crystal & space group & theory & remark & result & measured \\
\hline
monoclinic Ba₂Pd(PO₄)₂ & C2/m, #12 & DFT-r2SCAN & - & E above hull 6 meV atom⁻¹; E_coh 5.54 eV per atom; density 4.46 g/cm3 & - \\
KIn2NpI6 & R3 & r²SCAN+U & - & E above hull 34 meV atom⁻¹; density 4.36 g/cm3 & - \\
orthorhombic Y₂BiNpO₈ & Cmmm, #65 & DFT-r2SCAN & - & E above hull 81 meV atom⁻¹; E_coh 6.01 eV per atom; density 7.02 g/cm3; DFT+SOC formation energy -2.860 eV per atom & - \\
monoclinic BaGaTaO₅ & C2/c, #15 & DFT-r2SCAN & - & E above hull 19 meV atom⁻¹; E_coh 6.29 eV per atom; density 6.72 g/cm3; DFT+SOC formation energy -2.908 eV per atom & - \\
monoclinic Fr₂NpO₂Br₄ & P2₁/c, #14 & r²SCAN+rVV10 & - & E above hull 0.0 meV atom⁻¹; density 5.66 g/cm3; DFT+SOC formation energy -2.175 eV per atom & - \\
monoclinic Na₂YBiS₄ & P2/m, #10 & DFT-r2SCAN & - & E above hull 1 meV atom⁻¹; E_coh 4.06 eV per atom; density 4.20 g/cm3; DFT+SOC formation energy -1.465 eV per atom & - \\
triclinic C₉H₆N₂S & P-1, #2 & r²SCAN+rVV10 & - & E above hull 321 meV atom⁻¹; E_coh 5.19 eV per atom; density 1.42 g/cm3 & - \\
Na2Cu(SO4)2·2H2O & P21/c & r²SCAN+U & - & E above hull 0.0 meV atom⁻¹; density 2.95 g/cm3 & density 2.9 g/cm³ (kroehnkite) \\
BaZnNpO5 & C2/c & DFT-r2SCAN & - & E above hull 69 meV atom⁻¹; E_coh 5.56 eV per atom; density 6.68 g/cm3; DFT+SOC formation energy -2.840 eV per atom & - \\
TlAgCoBr4 & I-4 & r²SCAN+U+rVV10 & - & E above hull 81 meV atom⁻¹; density 5.12 g/cm3; DFT+SOC formation energy -0.584 eV per atom & - \\
Ag2MgSiS4 & I-4 & DFT-r2SCAN & - & E above hull 6 meV atom⁻¹; E_coh 3.78 eV per atom; density 3.80 g/cm3 & - \\
Li2HoSbS4 & P2/m & DFT-r2SCAN & 4f levels left out & E above hull 30 meV atom⁻¹; density 4.38 g/cm3; DFT+SOC formation energy -1.423 eV per atom & - \\
K3BiSe3 & P213 & r²SCAN+rVV10 & - & E above hull 0.0 meV atom⁻¹; E_coh 3.04 eV per atom; density 4.12 g/cm3; DFT+SOC formation energy -1.101 eV per atom & - \\
RbKIrF6 & P312 & DFT-r2SCAN & - & E above hull 57 meV atom⁻¹; E_coh 3.93 eV per atom; density 3.93 g/cm3; DFT+SOC formation energy -2.401 eV per atom; binding energy per atom relative to free atoms (SOC included) 3.87 eV per atom & - \\
monoclinic PuCl₄ & P2/c, #13 & r²SCAN+rVV10 & - & E above hull 79 meV atom⁻¹; E_coh 3.86 eV per atom; density 4.29 g/cm3; DFT+SOC formation energy -2.100 eV per atom & - \\
monoclinic Rb₃Ag₂SrF₉ & C2/m, #12 & DFT-r2SCAN & - & E above hull 54 meV atom⁻¹; E_coh 3.73 eV per atom; density 4.50 g/cm3 & - \\
Li2ZnMn3O8 & P213 & r²SCAN+U & - & E above hull 0.0 meV atom⁻¹; density 4.55 g/cm3 & Li2ZnMn3O8 (ordered spinel): density 4.5 g/cm³ (X-ray density) \\
Ag2CuFeO4 & P2/m & r²SCAN+U & - & E above hull 8 meV atom⁻¹; density 6.86 g/cm3 & - \\
orthorhombic K₂AgF₃ & Immm, #71 & DFT-r2SCAN & - & E above hull 29 meV atom⁻¹; E_coh 3.52 eV per atom; density 3.90 g/cm3 & - \\
monoclinic InPuCl₅ & C2/c, #15 & r²SCAN+rVV10 & - & E above hull 226 meV atom⁻¹; E_coh 3.62 eV per atom; density 4.31 g/cm3; DFT+SOC formation energy -1.788 eV per atom & - \\
Ce3Th2O9 & Cm & r²SCAN+U & One compound that might be among its lowest competing phases, Ce16O27 (from the Materials Project, space group P1, with 86 atoms in its primitive cell), went uncalculated, so the energy above the hull may be too low & E above hull 19 meV atom⁻¹ & - \\
monoclinic C₁₅H₂₂O & P2₁, #4 & r²SCAN+rVV10 & - & E above hull 111 meV atom⁻¹; E_coh 4.61 eV per atom; density 1.20 g/cm3 & - \\
orthorhombic Sr₂PtH₆ & Cmce, #64 & DFT-r2SCAN & - & E above hull 0.0 meV atom⁻¹; E_coh 3.26 eV per atom; density 5.75 g/cm3; DFT+SOC formation energy -0.666 eV per atom & - \\
rhombohedral Y₃InO₆ & R-3, #148 & DFT-r2SCAN & - & E above hull 9 meV atom⁻¹; E_coh 6.54 eV per atom; density 5.48 g/cm3 & - \\
rhombohedral NaLi₂CuF₆ & R3, #146 & DFT-r2SCAN & - & E above hull 13 meV atom⁻¹; E_coh 3.91 eV per atom; density 3.37 g/cm3 & - \\
monoclinic Ba₂NiMnClF₇ & P2₁/m, #11 & r²SCAN+U & - & E above hull 0.0 meV atom⁻¹; density 4.79 g/cm3 & - \\
cubic K₄ZnPu₃O₁₂ & Im-3m, #229 & DFT-r2SCAN & - & E above hull 59 meV atom⁻¹; E_coh 4.86 eV per atom; density 6.51 g/cm3; DFT+SOC formation energy -2.494 eV per atom & - \\
tetragonal Cs₂FeF₅ & P4/mmm, #123 & r²SCAN+U & - & E above hull 0.0 meV atom⁻¹; density 3.95 g/cm3 & - \\
monoclinic CeP₂ & Cc, #9 & DFT-r2SCAN & - & E above hull 0.0 meV atom⁻¹; E_coh 4.79 eV per atom; density 5.03 g/cm3 & - \\
cubic Cs₂RbCuF₆ & Fm-3m, #225 & DFT-r2SCAN & - & E above hull 0.0 meV atom⁻¹; E_coh 3.71 eV per atom; density 4.64 g/cm3 & - \\
orthorhombic Rb₂CuMnCl₅ & Cmc2₁, #36 & r²SCAN+U+rVV10 & - & E above hull 39 meV atom⁻¹; density 3.29 g/cm3 & - \\
monoclinic Ca₂ScCrO₆ & P2₁/c, #14 & r²SCAN+U & - & E above hull 84 meV atom⁻¹; density 4.02 g/cm3 & - \\